SrAu2 (I41/amd); DFT (r2SCAN); mean atomic volume 26.4 Å3/atom [experiment: SrAu2 (Imma): volume 24.15 Å³/atom (diffraction)]
BiScIn2O6 (R3); DFT (r2SCAN); square of the largest thickness-shear coupling factor k 2.2 %; thin-film piezo coefficient e31f (max.) 1.18 C/m²; maximum thin-film energy harvesting figure of merit 6.6 GPa
NaInSnF6 (P312); DFT (r2SCAN); mean atomic volume 18.0 Å3/atom
HfZr2PbO8 (I-42m), at 5 GPa; DFT (r2SCAN); dilatation ΔV/V -2.570 %
Sr2Ge3O8 (C2/m), Al replacing Ge (Al_Ge), Wyckoff position 4h (0, 0.26, 0.5); r2SCAN with HSE06 band edges; (−/0) CTL above the VBM 1.57 eV; (−/0) CTL below the CBM 3.09 eV
Al5C3N (P63mc), +1% uniaxial strain along [11-20]; HISS; theoretical direct gap E_g,dir 2.897 eV
Cu2C4N2H4SI2 (P-1); r2SCAN+rVV10; energy separation between the two highest valence bands 0.07 eV
Sc3GaO6 (R-3); DFT (r2SCAN); electron Fröhlich parameter α_e 4.04; polaron binding energy for electrons 366 meV; Fröhlich electron-phonon coupling parameter for holes 3.98; polaron binding energy E_p (holes) 360 meV; averaged LO-phonon energy E_LO 85 meV
BaB2C2 (P4/mbm), (001) surface; DFT (r2SCAN); surface energy per unit area 0.94 J/m^2
MnFeB (P63mc), (11-20)-oriented surface, spin-restricted; DFT (PBEsol); surface energy per unit area 3.58 J/m^2
K2CoCl4F2 (C2/m); hybrid DFT (HSE06); max abs(m) in Co atomic spheres 1.15 Bohr magnetons
MgScHf (P4/nmm), (100)-oriented surface, thickness t = 6.3 Å; DFT (PBEsol); electron work function 3.49 eV
amorphous Zn51In33Mg16 oxide; r2SCAN+rVV10 (remark: a learned potential made the glass); mean Born effective charge (BEC) on indium atoms 3.12 e; mean Born effective charge (BEC) on magnesium atoms 2.01 e; mean Born effective charge (BEC) on oxygen atoms -2.07 e; mean Born effective charge (BEC) on zinc atoms 2.06 e
BaLaMg2 (P4/mmm); DFT (r2SCAN); net magnetization 0.06 μ_B/atom
La4RhAu3 (Pmm2); DFT (r2SCAN); real dielectric function ε_1(633 nm) -4.4; ε_2 at 633 nm 15
TcC3O3Cl (I-43m); r2SCAN+rVV10; average QTAIM charge of Tc 1.20 e; average QTAIM charge of C 0.98 e; average QTAIM charge of O -1.18 e; average QTAIM charge of Cl -0.61 e